Reported measurements

formula, source, volume of the unit cell [Å³]
"Mg3N2 (bixbyite, Ia-3, Z = 16)", measured, 989.2
"PH3O4 (P212121, Z = 8, 295 K, diffraction)", measured, 518.1
"Nb4As3 (Cmcm, 56 atoms per cell, diffraction)", measured, 970.7
"NaNO3 (R-3c, hexagonal axes, 30 atoms per cell, 100 K, synchrotron X-ray diffraction)", measured, 368.4